Al2SeS [R3m] by PBE+D3(BJ) → mean atomic volume 23.0 Å³/atom
zinc-blende ZnO, uniaxial strain ε = +1.2% along [110] by GGA-PBE → mean atomic volume 12.4 Å³/atom; vs measured: unstrained ZnO (P63mc): volume 11.90 Å³/atom (298 K, diffraction)
WRuN [R3m] by GGA-PBEsol → mean atomic volume 11.4 Å³/atom
BaCu2Si [P63/mmc] by r2SCAN+rVV10 → mean atomic volume 20.9 Å³/atom
SrTa2Cl12 [I4122], no spin by r2SCAN+rVV10 → mean atomic volume 27.7 Å³/atom
Sr2NiPoO6 [C2/m] by r2SCAN+U → mean atomic volume 13.2 Å³/atom
Cd [Fm-3m] by MACE-MPA-0 (machine-learned potential) → mean atomic volume 22.6 Å³/atom; vs measured: Cd (P63/mmc): volume 21.59 Å³/atom (diffraction)
Na2PtI6 [Fm-3m] by r²SCAN → mean atomic volume 38.5 Å³/atom
NaZnSb [P4/nmm], at p = 1 GPa by optB86b-vdW → mean atomic volume 23.6 Å³/atom; vs measured: NaZnSb (P4/nmm) at ambient pressure: volume 24.61 Å³/atom (diffraction)
ScGe [Fm-3m] by GGA-PBE → mean atomic volume 21.2 Å³/atom
Bi2GeO5 [Cmc21] by r²SCAN → mean atomic volume 14.7 Å³/atom; vs measured: volume 14.46 Å³/atom (diffraction)
LaRu2P2 [I4/mmm] by GGA-PBEsol → mean atomic volume 17.1 Å³/atom
ZnSe [P-3m1] by r2SCAN+rVV10 → mean atomic volume 23.0 Å³/atom; vs measured: ZnSe (F-43m): volume 22.55 Å³/atom (diffraction)
NbTa2CN2 [P-6m2] by GGA-PBE → mean atomic volume 11.1 Å³/atom
antiperovskite K3AuO, at p = 4.5 GPa by MACE-MPA-0 (machine-learned potential) → mean atomic volume 25.1 Å³/atom; vs measured: K3AuO (Pm-3m) at ambient pressure: volume 28.78 Å³/atom (diffraction)
ZnAlSbBr2 [C2221] by HSE06+D3 → mean atomic volume 28.8 Å³/atom